formula, space group, system, method, result, experimental value
cubic perovskite CaCsF3, #221, -, HSE06@PBE, computed lowest direct band-gap energy E_dir 9.264 eV, -
ScInAlN3, P3m1, on the lattice of ScInGaN3, GW (G0W0@PBE), computed lowest direct band-gap energy E_dir 3.245 eV, -
Ag10CaP2, #139, -, r2SCAN, "e-ph-limited resistivity at 300 K, minimised over current direction 9.52 μΩ cm; resistivity anisotropy ρ_max/ρ_min 1.84; phonon-limited resistivity at 77 K from the Ziman formula (r2SCAN) 2.06 μΩ cm; phonon-limited temperature coefficient of resistivity α (r2SCAN, 300 K) 0.354 % per K; electron transport lifetime τtr at 300 K (Drude model, r2SCAN) 15.2 fs; Drude plasma frequency calculated with r2SCAN 5.35 eV", -
Co4LaB, #191, "double counting: fixed, kelvin: 600", "PBEsol+DMFT at 600 K with a fixed double counting, paramagnetic", "charge gap of the paramagnetic DMFT solution 0.0 eV; DMFT mass enhancement 2.5; Sommerfeld constant per formula unit calculated within DMFT 94.1 mJ/(mol K²); DMFT long-time local moment along one axis in the paramagnetic state, maximum over sites 1.3 Bohr magnetons; maximum DMFT instantaneous local moment √⟨m_z²⟩ 1.74 Bohr magnetons", -
TaAlO4, #12, -, r2SCAN, mass density 6.41 g/cm3; energy above the convex hull of competing phases 7 meV per atom; cohesive energy of the solid 7.02 eV per atom, "TaAlO4 (alumotantite, Pbcn): density 7.47 g/cm³"
AgHg2InSe4, I-4, -, r2SCAN+rVV10, volume per atom 28.3 Å³/atom, -
O1-CoO2, P-3m1, element: Li, r2SCAN+U, mean binding energy of lithium in the interstices 4.31 eV per atom; average lithium insertion voltage 4.31 V; volumetric strain ΔV/V0 due to filling with Li 1.3 %; lithium atoms accommodated per host formula unit 1; decomposition energy after filling with lithium (negative if stable) -58 meV per atom, -
galena (PbS), #225, +3% (001) biaxial strain, PBE, volume per atom 28.5 Å³/atom, "unstrained PbS (Fm-3m): volume 26.06 Å³/atom (250 K, diffraction)"
V2CdO6, #64, -, r2SCAN+rVV10, volume per atom 13.6 Å³/atom, V2CdO6 (C2/m): volume 12.01 Å³/atom (diffraction)
TlInS2, R-3m, -, rev-vdW-DF2, magnetization M 0.00 Bohr magnetons per atom, -
ZnV2O6, R3, -, r2SCAN+rVV10, volume per atom 10.7 Å³/atom, ZnV2O6 (C2): volume 11.07 Å³/atom (diffraction)
Bi2TiCs2, #72, -, PBE, magnetization M 0.00 Bohr magnetons per atom, -
Na6O8S2, #160, -, r2SCAN, mass density 2.48 g/cm3; energy above the convex hull of competing phases 51 meV per atom; cohesive energy of the solid 3.98 eV per atom, -
Pb3CN2S2, #12, "gap: HSE06, wavelength: 589, thickness: 500", "r2SCAN+rVV10 with independent particles and HSE06's gap, at long wavelengths", long-wavelength refractive index (IPA) 2.91; independent-particle birefringence Δn in the long-wavelength limit 0.370, -
Bi2YLiK2, #115, -, HSE06, computed bandgap energy 1.78 eV, -
Sn3Sr, #221, -, PBE, maximum zone-centre vibrational frequency of the computational cell 141.5 1/cm, -
Fe2BiLiO6, #43, -, r2SCAN+U, formation energy -1.44 eV per atom, -
Tl3NaSe4, #125, -, HSE06, computed bandgap energy 1.33 eV, -
RuBa3Li, #194, -, r2SCAN+rVV10, mass density 4.35 g/cm3; energy above the convex hull of competing phases 168 meV per atom; cohesive energy of the solid 2.83 eV per atom, -
Mo, #229, +1.6% (001) biaxial strain, spline MEAM (force field), strain energy 11.79 meV per atom; ⟨σ∥⟩ (tension positive) 7.339 GPa, -
Al6NiTb2, #139, -, r2SCAN, compression modulus 86 GPa, -
InAlP2, P-4m2, -1.2% uniaxial strain along [100], GW (G0W0@LDA), computed lowest direct band-gap energy E_dir 2.372 eV, "Al0.5In0.5P (alloy, F-43m): smallest direct gap 2.69 eV (film, 5 K)"
BiSrO2I, #11, -, HSE06, computed bandgap energy 4.15 eV, -
FeYCaH5, #44, -, HSE06, computed bandgap energy 1.02 eV, -
UON, R-3m, -, r2SCAN+rVV10, formation energy -2.65 eV per atom, -
Ta5B12, #71, ISPIN = 1, PBE, formation energy -0.66 eV per atom, -
NiAs-type MgPo, -, -, r2SCAN, mass density 6.71 g/cm3; cohesive energy of the solid 2.66 eV per atom, "density 6.7 g/cm³ (NiAs type, calculated from lattice parameters)"
AlSb, F-43m, -, PW91, me* 0.31 m0, electron mass 0.39 m_e (zincblende)
TaAcO4, #36, -, HSE06, computed bandgap energy 4.81 eV, -
CaGe(PO4)2, C2/c, -, r2SCAN, mass density 3.63 g/cm3; energy above the convex hull of competing phases -6 meV per atom; cohesive energy of the solid 5.48 eV per atom, -
GaSrSiH, #156, -2% (0001) biaxial strain, r2SCAN+D3(BJ), direction-averaged hole mass mh (harmonic mean) 0.206 m0; strain energy 9.519 meV per atom; ⟨σ∥⟩ (tension positive) -4.011 GPa, -
rock-salt CaTe, #225, -, PBEsol+D3(BJ)+SOC, computed bandgap energy 0.90 eV, optical gap 4.1 eV